Calculated properties

Crystal & Space group & System & Theory & V/N [Å3/atom] & experiment \\
\hline
K2Si4O9 & P63/m & - & PBE & 12.5 & volume = 12.00 Å³/atom (diffraction) \\
Hf2CrNi intermetallic & P4/mmm & - & r2SCAN & 16.4 & - \\
SbLaO3 & R3m & - & HISS & 20.7 & - \\
NaSbH2Cl8 & C2/m & - & r2SCAN+rVV10 & 23.9 & - \\
TiCu intermetallic & Cmmm & - & r2SCAN & 14.0 & TiCu (P4/mmm): volume = 14.08 Å³/atom (diffraction) \\
orthorhombic CrB & - & - & r2SCAN-L & 8.3 & volume = 8.55 Å³/atom (diffraction) \\
GaTeCl & P21/m & - & rVV10 & 30.0 & GaTeCl (Pnnm): volume = 28.80 Å³/atom (diffraction) \\
magnesium chromium nitride MgCrN2 & Pna21 & - & r2SCAN & 11.7 & - \\
zirconium titanium tin sulfide ZrTiSnS6 & P3m1 & +1% uniaxial strain along [11-20] & PET-OMAD-S+D3(BJ) (machine-learned potential) & 19.6 & - \\
RuNi2Ga3 intermetallic & P4/mmm & - & r2SCAN+rVV10 & 12.4 & - \\
BaCaPdGa intermetallic & R3m & - & PBEsol & 31.7 & - \\
IrTe6Cl3 & R-3c & - & r2SCAN+rVV10 & 29.1 & - \\
potassium lanthanum telluride KLaTe2 & R-3m & - & r2SCAN & 39.3 & volume = 38.36 Å³/atom (diffraction) \\
SrSb4O6Br2 & I4/mmm & -1.5% biaxial strain in the (001) plane & r2SCAN+D3(BJ) & 17.6 & - \\
Al3BSb4 & Amm2 & - & LDA & 25.5 & - \\
PtInSn intermetallic & F-43m & - & OFR2 & 21.8 & - \\
BClBrI & P21/m & at 3 GPa & r2SCAN+D3(BJ) & 26.2 & - \\
Hf3Ni5 intermetallic & Cmcm & - & r2SCAN & 14.4 & - \\
LaMg2Pd2Sn2 intermetallic & R-3m & - & r2SCAN & 22.0 & - \\
TaNi2Au intermetallic & Fmmm & - & r2SCAN & 13.7 & - \\
fcc Cu & - & +3% uniaxial strain along [001] & r2SCAN & 11.5 & unstrained Cu (Fm-3m): volume = 11.81 Å³/atom (diffraction) \\
C3H7ClFN & P21/c & - & r2SCAN+rVV10 & 8.8 & volume = 9.50 Å³/atom (93 K, diffraction) \\
WMoRuPt & Ama2 & - & PBEsol & 14.9 & - \\
Tl2NbBr4Cl2 & C2/m & - & r2SCAN+rVV10 & 29.1 & - \\